crystal & space group & case & theory & remark & result & experiment \\
\hline
CaMg4Ga & Pmma & - & DFT-r2SCAN & - & unscreened free-carrier plasma energy ħω_p 4.06 eV; minimum Drude plasma frequency over polarization directions 3.26 eV; energy of the lowest plasmon mode 11.04 eV; localized surface plasmon resonance quality factor −ε$_{1}$/ε$_{2}$ at 633 nm 0.75; fraction of incident sunlight absorbed by an opaque specimen 29 %; visible light transmission (VLT) through a 10 nm film 18 % & - \\
Y$_{4}$GeTe$_{2}$Se & P2/m & - & r2SCAN+rVV10 & - & reflectivity for light of wavelength 450 nm 28 %; reflectivity for light of wavelength 550 nm 30 %; reflectivity for light of wavelength 633 nm 30 %; reflectivity for light of wavelength 650 nm 30 % & - \\
Bi$_{4}$Ca$_{12}$N$_{3}$S & Im$\bar{3}$m & - & r2SCAN+rVV10 & - & average QTAIM atomic volume of Ca 14.8 Å3; average QTAIM atomic volume of Bi 56.2 Å3; average QTAIM atomic volume of N 20.2 Å3; average QTAIM atomic volume of S 29.0 Å3 & - \\
Yb$_{2}$CdO$_{6}$S & P$\bar{1}$ & - & DFT-r2SCAN & - & Yb 5d PDOS at E$_{F}$ (states/eV/Yb atom) 0.039; Yb 4f PDOS at E$_{F}$ (states/eV/Yb atom) 4.15; Cd 4d PDOS at E$_{F}$ (states/eV/Cd atom) 0.003; S 3p PDOS at E$_{F}$ (states/eV/S atom) 0.006; O 2p PDOS at E$_{F}$ (states/eV/O atom) 0.044 & - \\
Pt2RhSb & P4/mmm & (001) surface, ending in RhSb over 2 Pt and, on the other side, ending in 2 Pt over RhSb & DFT-r2SCAN & - & mean specific surface energy 1.42 J/m²; azimuthally averaged mean surface stress (tensile > 0) 2.7 N/m & - \\
non-crystalline 49.7ZrO$_{2}$–32.8TiO$_{2}$–11.6HfO$_{2}$–5.8Y$_{2}$O$_{3}$ (mol%) & - & - & r2SCAN+rVV10 & a learned potential made the glass & Born effective charge averaged over Hf atoms 5.10 e; Born effective charge averaged over O atoms -2.55 e; Born effective charge averaged over Ti atoms 4.80 e; Born effective charge averaged over Y atoms 4.03 e; Born effective charge averaged over Zr atoms 5.23 e & - \\
AlGa2SbO7 & Cm & - & HSE06+BSE & - & ground-state direct-exciton binding energy 0.669 eV; photon energy of the first optically allowed exciton resonance 3.107 eV; index of refraction at 589 nm (excitons included) 2.002 & - \\
In$_{2}$CaO$_{4}$ & Cmcm & holes & HSE06 + spin-orbit coupling & - & Seebeck coefficient S at T = 900 K and doping concentration 1e+18 cm⁻³ 833 uV/K; Seebeck coefficient S at T = 900 K and doping concentration 1e+19 cm⁻³ 635 uV/K; Seebeck coefficient S at T = 900 K and doping concentration 1e+20 cm⁻³ 437 uV/K; Seebeck coefficient S at T = 900 K and doping concentration 1e+21 cm⁻³ 243 uV/K & - \\
AlGaCaTe$_{4}$ & P4/nbm & - & DFT-PBEsol & - & softest optical mode frequency at q = 0 (negative if unstable) 52.32 1/cm & - \\
Sr5CaSe6 & C2/m & - & DFT-HSE06 & - & computed electronic band gap 3.04 eV & - \\
YRhAu2 & I4/mmm & - & MACE-MPA-0 (machine-learned potential) & - & average volume per atom 18.7 Å³/atom & - \\
CoAsTe & Pmn21 & - & r2SCAN+rVV10 & - & computed electronic band gap 0.00 eV & - \\
FrAgUSe3 & Cmcm & - & DFT-HSE06 & - & computed smallest direct gap 2.21 eV & - \\
Zn$_{4}$Pd$_{2}$La$_{3}$ & C2/m & - & DFT-r2SCAN & - & bulk resistivity times mean free path along the axis where the product is largest 19.9 ×10⁻¹⁶ Ω m² & - \\
oP10-CrB$_{4}$ & - & - & DFT-r2SCAN & - & bulk elastic modulus 282 GPa & bulk modulus = 230 GPa (powder, high-pressure X-ray diffraction) \\
In$_{8}$Cu$_{4}$Ca & I4/mmm & - & DFT-r2SCAN & - & ω$_{p}$ 4.95 eV; rms band velocity at the Fermi level 7.85 ×10⁵ m/s; figure of merit ρ$_{0λ}$ 17.2 ×10⁻¹⁶ Ω m²; minimum plasma energy ħω_p 4.92 eV; maximum plasma frequency 5.02 eV; product of resistivity and electron mean free path along the most favourable axis 16.6 ×10⁻¹⁶ Ω m² & - \\
LiSrLa3FeO8 & Amm2 & - & r2SCAN + spin-orbit coupling & - & MAE/V 0.92 MJ/m³ & - \\
Na(110)/Mg-terminated cubic perovskite-structured KMgF$_{3}$(001) stack & - & - & r2SCAN+rVV10 & - & interlayer distance at the interface 2.39 angstrom & - \\
AlBe$_{2}$RbF$_{8}$ & R$\bar{3}$m & - & r2SCAN shifted to the HSE06 gap & - & direct optical absorption onset E$_{onset}$ at 1 μm⁻¹ 9.24 eV; computed energy difference ΔE (absorption onset minus band gap) 0.18 eV; direct optical absorption onset E$_{onset}$ at 10 μm⁻¹ 10.94 eV; coefficient of direct absorption for 589 nm light 0.00 per μm; ideal solar cell efficiency η (thickness L = 0.5 μm, direct absorption) 0.0 % & - \\
ordered Mg$_{0.4}$Hg$_{0.4}$Zn$_{0.2}$Se & Imm2 & - & PET-MAD-S 1.6 (machine-learned potential) & - & average volume per atom 26.9 Å³/atom & - \\
Sc$_{2}$CaS$_{4}$ & Pnma & - & r2SCAN + spin-orbit coupling & - & valence-band spin splitting Δ$_{v}$ 0.00 meV; spin-splitting coefficient α$_{VB}$ 0.00 eV Å; spin splitting of the conduction band 0.00 meV; conduction band spin splitting parameter α$_{c}$ 0.00 eV Å & - \\
CdSiO$_{3}$ & R$\bar{3}$ & - & DFT-PBEsol & - & elastic stiffness constant C$_{33}$ 275.2 GPa; elastic stiffness constant C$_{44}$ 41.60 GPa; Poisson's ratio (Voigt–Reuss–Hill average) 0.334; polycrystalline longitudinal sound velocity 6.835 km s⁻¹; transverse sound velocity v$_{t}$ of the polycrystalline aggregate 3.417 km s⁻¹; θ$_{D}$ from elastic constants 522.5 K & - \\
cubic TiPtGe(110)/SiC(110) [F$\bar{4}$3m] heterostructure & - & - & r2SCAN+rVV10 with HSE06 band edges & - & ΔE$_{v}$ (TiPtGe relative to SiC) 1.20 eV; ΔE$_{c}$ (TiPtGe relative to SiC) 0.48 eV & - \\
Sr$_{2}$P$_{2}$S$_{6}$·10H$_{2}$O & P$\bar{1}$ & - & r2SCAN+rVV10 & - & stiffness coefficient c$_{44}$ 7.9 GPa; stiffness coefficient c$_{55}$ 9.2 GPa; stiffness coefficient c$_{66}$ 11.7 GPa; stiffness coefficient c$_{14}$ 0.5 GPa; stiffness coefficient c$_{15}$ -0.8 GPa; stiffness coefficient c$_{16}$ -3.7 GPa & - \\
Ni$_{4}$Ti$_{2}$HfSb$_{4}$ & I$\bar{4}$2m & calculated at 600 K & DFT-r2SCAN & - & phononic part of the thermal conductivity for heat flow along the crystallographic a axis 4.3 W/(m K); lattice thermal conductivity along the b axis 4.3 W/(m K); lattice thermal conductivity κ$_{l}$ in the c direction 4.3 W/(m K) & - \\
CoIr3 & I4/mmm & - & DFT-r2SCAN & - & average volume per atom 13.6 Å³/atom & - \\
monolayer PtS2 on graphite & - & - & r2SCAN+rVV10 & - & unrelaxed work of adhesion 0.306 J/m²; equilibrium interlayer distance d$_{eq}$ 3.38 angstrom; contact work function 4.31 eV; sheet-induced vacuum level shift 0.459 eV & - \\
tetragonal CuAl$_{2}$(101)/orthorhombic AuSn$_{4}$(110) stack & - & - & r2SCAN+rVV10 & - & work of separation per unit area 1.49 J/m²; minimum atom–atom distance between film and substrate 2.47 angstrom; work function difference (CuAl$_{2}$ minus AuSn$_{4}$) 0.43 eV & - \\
TlBiMg2O6 & R3 & - & r2SCAN + spin-orbit coupling & - & valence-band spin splitting Δ$_{v}$ 7 meV; spin splitting of the conduction band 0.00 meV & - \\
Cu$_{4}$U$_{3}$Ge$_{4}$ & Immm & - & DFT-r2SCAN & - & DOS at the Fermi level (SOC included) 0.50 per eV per atom & - \\
β-Al0.5Ga1.5O3/β-AlGaO3 on β-Ga2O3(010) & - & - & a dielectric-dependent hybrid + spin-orbit coupling & - & ΔE$_{c}$ (β-AlGaO$_{3}$ relative to β-Al$_{0.5}$Ga$_{1.5}$O$_{3}$) 0.598 eV; computed E$_{g}$(β-Al$_{0.5}$Ga$_{1.5}$O$_{3}$) 5.44 eV; computed E$_{g}$(β-AlGaO$_{3}$) 6.12 eV & - \\
CrC6O6 & Pnma & - & vdW-DF-cx & - & lattice parameter a 11.838 angstrom; unit-cell edge length b 11.122 angstrom; c 6.339 angstrom & a = 11.474, b = 10.894, c = 6.189 Å (11 K, diffraction, on the paper's own axes) \\